{"compound": "β-Mg3As2", "space_group": "P-3m1", "method": "PET-OMat-S (machine-learned potential)", "volume per atom [A^3/atom]": 22, "measured": "Mg3As2 (Pn-3m): volume 22.70 Å³/atom (diffraction)"}
{"compound": "L12 MgAg₃", "system": "(001) in-plane biaxial strain of -2.4%", "method": "PET-OMat-S (machine-learned potential)", "volume per atom [A^3/atom]": 18, "measured": "unstrained MgAg3 (Pm-3m): volume 17.34 Å³/atom (diffraction)"}